InIrSe3 (C2/m) (at 600 K) was studied in r2SCAN, where its intragranular κ_lat along the a axis (grain size 100 nm) equals 3.0 W/(m·K), its phonon thermal conductivity in the b direction inside one 100 nm grain equals 2.6 W/(m·K) and its κL ∥ c (within one 100 nm grain) equals 1.4 W/(m·K).
Within r2SCAN, Mg2 S8 Sc1 Ti3 (R-3m, #166) is found to have an absolute value of the nuclear quadrupole coupling constant of scandium of 2.33 MHz, a highest pure quadrupole resonance frequency of scandium of 0.500 MHz, a Vzz at the Ti nucleus of 5.02 ×10²¹ V/m², an EFG asymmetry parameter η at the Ti site of 0.61, an absolute value of the nuclear quadrupole coupling constant of titanium of 30.0 MHz and a highest pure quadrupole resonance frequency of titanium of 6.18 MHz.
Ge1 O6 Ti1 V1 (Pna21, #33) was studied in r2SCAN+U, where its volume equals 9.7 Å^3/atom.
Within r2SCAN, Co1 Fe1 Ge2 Mg2 (Ibam, #72) is found to have a Curie temperature (Tc) of 883 K, a mean-field critical temperature of 1320 K, a paramagnetic Curie temperature θp of -55 K and a spin wave (SW) bandwidth WSW of 633 meV.
La4RuGa3 (Pmm2) was studied in r2SCAN, where its electronic density of states at the Fermi level N(EF) equals 0.71 per eV per atom.
Within r2SCAN+rVV10, C14H18F4I2N2S2 (P-1, #2) is found to have a mean Bader atomic volume of carbon of 8.6 Å^3, a mean Bader atomic volume of hydrogen of 6.0 Å^3, a mean Bader atomic volume of nitrogen of 11.3 Å^3, a mean Bader atomic volume of sulfur of 26.5 Å^3, a mean Bader atomic volume of iodine of 39.8 Å^3 and a mean Bader atomic volume of fluorine of 15.1 Å^3.
Au1 In1 Pd2 (P4/mmm, #123) was studied in PET-OMat-S (machine-learned potential) (remark: without LO-TO splitting), where its highest optical phonon frequency at Γ equals 156 cm^-1.
cubic GaV4S8 was studied in B3LYP, where its volume equals 19.5 Å^3/atom. When it is measured, the volume is 17.34 Å³/atom (diffraction).
Within HSE06, Ho1 P1 S3 Se1 (P-1, #2) (remark: 4f levels left out) is found to have a calculated min. direct gap of 2.52 eV.
Al3GaSiO8 (Cm) was studied in MACE-MPA-0 (machine-learned potential), where its volume equals 10.1 Å^3/atom.
Br6 Cr1 U1 (C2/m, #12) was studied in r2SCAN+U+rVV10, where its D_calc equals 5.06 g/cm³ and its ΔHf (incl. SOC) equals -1.335 eV atom⁻¹.
A (010) slab of protactinium(V) chloride (C2/c, #15) (top layer Cl, then 2 Cl, from the bulk band edges) was studied in HSE06, where its E_vac − E_CBM equals 5.13 eV.
Within r2SCAN+rVV10 with HSE06 band edges, a hexagonal zinc (0001)/trigonal lanthanum oxide (0001) Schottky contact (remark: this method failed a lab check: a barrier's change between two metals on one substrate) is found to have an Ec − EF at the interface of 1.90 eV and an EF − Ev at the interface of 3.37 eV.
Neutral V(C) (next to 2 Ta, 2 Ti and 2 W) in C4 Ta2 Ti1 W1 (Cmmm, #65) (32-atom cell, from the pure elements) was studied in r2SCAN, where its formation energy E_f equals 0.12 eV.
Within r2SCAN, In4 Pd15 Zr1 (P4/mmm, #123) is found to have an absorption cross section per unit volume of a small sphere in water from 400 to 700 nm of 14 μm²/μm³ and an absorption cross section per unit volume of a small sphere in water from 700 to 1350 nm of 4.3 μm²/μm³.
FeSb2O6 (P42/mnm) was studied in r2SCAN+U, where its Fermi-level density of states g(EF) in the presence of SOC equals 0.019 per eV per atom.